DFT results

With r²SCAN, we obtain for Rb₃MnH₅ [I4/mcm, tetragonal] a vibrational entropy (50 K) of 50.4 J/(mol K), a vibrational entropy (100 K) of 109.8 J/(mol K), a vibrational entropy (200 K) of 190.8 J/(mol K), a vibrational entropy (298 K) of 250.2 J/(mol K), a vibrational entropy (600 K) of 374.4 J/(mol K) and a vibrational entropy (1000 K) of 478.8 J/(mol K).
Calculations on MnGa₂TeO₈ [Cmmm, orthorhombic] with r2SCAN+U yield a vibrational entropy (50 K) of 6 J/(mol K), a vibrational entropy (100 K) of 34 J/(mol K), a vibrational entropy (200 K) of 112 J/(mol K), a vibrational entropy (298 K) of 186 J/(mol K), a vibrational entropy (600 K) of 358 J/(mol K) and a vibrational entropy (1000 K) of 502 J/(mol K).
Calculations on Li₂HfF₆ [P-31m, trigonal] with r²SCAN yield a vibrational entropy (50 K) of 12.6 J/(mol K), a vibrational entropy (100 K) of 47.7 J/(mol K), a vibrational entropy (200 K) of 129.6 J/(mol K), a vibrational entropy (298 K) of 198.0 J/(mol K), a vibrational entropy (600 K) of 339.3 J/(mol K) and a vibrational entropy (1000 K) of 450.0 J/(mol K).
With r²SCAN, we obtain for Sr₂PdPtO₆ [R-3, rhombohedral] a vibrational entropy (50 K) of 23 J/(mol K), a vibrational entropy (100 K) of 77 J/(mol K), a vibrational entropy (200 K) of 173 J/(mol K), a vibrational entropy (298 K) of 249 J/(mol K), a vibrational entropy (600 K) of 404 J/(mol K) and a vibrational entropy (1000 K) of 527 J/(mol K).
With r²SCAN, we obtain for agmantinite (Ag₂MnSnS₄) a vibrational entropy (50 K) of 56.8 J/(mol K), a vibrational entropy (100 K) of 123.2 J/(mol K), a vibrational entropy (200 K) of 224.8 J/(mol K), a vibrational entropy (298 K) of 296.0 J/(mol K), a vibrational entropy (600 K) of 429.6 J/(mol K) and a vibrational entropy (1000 K) of 530.4 J/(mol K).
Calculations on ScPtAl [Pnma, orthorhombic] with r²SCAN yield a vibrational entropy (50 K) of 9.9 J/(mol K), a vibrational entropy (100 K) of 31.2 J/(mol K), a vibrational entropy (200 K) of 68.4 J/(mol K), a vibrational entropy (298 K) of 94.8 J/(mol K), a vibrational entropy (600 K) of 144.6 J/(mol K) and a vibrational entropy (1000 K) of 182.4 J/(mol K).
Calculations on inverse weberite MnFeF₅·2H₂O with r2SCAN+U yield a vibrational entropy (50 K) of 21 J/(mol K), a vibrational entropy (100 K) of 70 J/(mol K), a vibrational entropy (200 K) of 172 J/(mol K), a vibrational entropy (298 K) of 254 J/(mol K), a vibrational entropy (600 K) of 425 J/(mol K) and a vibrational entropy (1000 K) of 566 J/(mol K).
With r²SCAN, we obtain for Na₃TaF₈ [C2/c, monoclinic] a vibrational entropy (50 K) of 29 J/(mol K), a vibrational entropy (100 K) of 86 J/(mol K), a vibrational entropy (200 K) of 202 J/(mol K), a vibrational entropy (298 K) of 295 J/(mol K), a vibrational entropy (600 K) of 485 J/(mol K) and a vibrational entropy (1000 K) of 634 J/(mol K).
With r²SCAN, we obtain for Zn₂OSe [I-42d, tetragonal] a vibrational entropy (50 K) of 12.0 J/(mol K), a vibrational entropy (100 K) of 37.6 J/(mol K), a vibrational entropy (200 K) of 83.2 J/(mol K), a vibrational entropy (298 K) of 116.8 J/(mol K), a vibrational entropy (600 K) of 182.0 J/(mol K) and a vibrational entropy (1000 K) of 232.0 J/(mol K).
With r²SCAN, we obtain for Pt₃In₇ [Im-3m, cubic] a vibrational entropy (50 K) of 72 J/(mol K), a vibrational entropy (100 K) of 188 J/(mol K), a vibrational entropy (200 K) of 342 J/(mol K), a vibrational entropy (298 K) of 438 J/(mol K), a vibrational entropy (600 K) of 610 J/(mol K) and a vibrational entropy (1000 K) of 737 J/(mol K).
With r2SCAN+U, we obtain for KLi₃Fe(C₂O₄)₃ [C2/c, monoclinic] a vibrational entropy (50 K) of 46 J/(mol K), a vibrational entropy (100 K) of 131 J/(mol K), a vibrational entropy (200 K) of 290 J/(mol K), a vibrational entropy (298 K) of 419 J/(mol K), a vibrational entropy (600 K) of 708 J/(mol K) and a vibrational entropy (1000 K) of 964 J/(mol K).
Calculations on HfZr₂Se₆ [P-3m1, trigonal] with r2SCAN+rVV10 yield a vibrational entropy (50 K) of 37.8 J/(mol K), a vibrational entropy (100 K) of 117.9 J/(mol K), a vibrational entropy (200 K) of 244.8 J/(mol K), a vibrational entropy (298 K) of 328.5 J/(mol K), a vibrational entropy (600 K) of 481.5 J/(mol K) and a vibrational entropy (1000 K) of 595.8 J/(mol K).
With r²SCAN, we obtain for BaY₂MgO₅ [Immm, orthorhombic] a vibrational entropy (50 K) of 14.4 J/(mol K), a vibrational entropy (100 K) of 53.1 J/(mol K), a vibrational entropy (200 K) of 135.0 J/(mol K), a vibrational entropy (298 K) of 202.5 J/(mol K), a vibrational entropy (600 K) of 342.9 J/(mol K) and a vibrational entropy (1000 K) of 453.6 J/(mol K).
Calculations on CdCl2-type CdBr₂ [R-3m, rhombohedral] with r2SCAN+rVV10 yield a vibrational entropy (50 K) of 25.5 J/(mol K), a vibrational entropy (100 K) of 60.9 J/(mol K), a vibrational entropy (200 K) of 107.4 J/(mol K), a vibrational entropy (298 K) of 136.2 J/(mol K), a vibrational entropy (600 K) of 187.8 J/(mol K) and a vibrational entropy (1000 K) of 225.9 J/(mol K). As measured, it has a standard entropy of 137.2 J/(mol K) (298.15 K, evaluated compilation).
Calculations on Y₃BiO₇ [Cmcm, orthorhombic] with r²SCAN yield a vibrational entropy (50 K) of 15 J/(mol K), a vibrational entropy (100 K) of 59 J/(mol K), a vibrational entropy (200 K) of 156 J/(mol K), a vibrational entropy (298 K) of 236 J/(mol K), a vibrational entropy (600 K) of 407 J/(mol K) and a vibrational entropy (1000 K) of 541 J/(mol K).
With r²SCAN, we obtain for AgZnF₆ [P-31c, trigonal] a vibrational entropy (50 K) of 15.2 J/(mol K), a vibrational entropy (100 K) of 56.0 J/(mol K), a vibrational entropy (200 K) of 138.4 J/(mol K), a vibrational entropy (298 K) of 202.4 J/(mol K), a vibrational entropy (600 K) of 330.4 J/(mol K) and a vibrational entropy (1000 K) of 429.6 J/(mol K).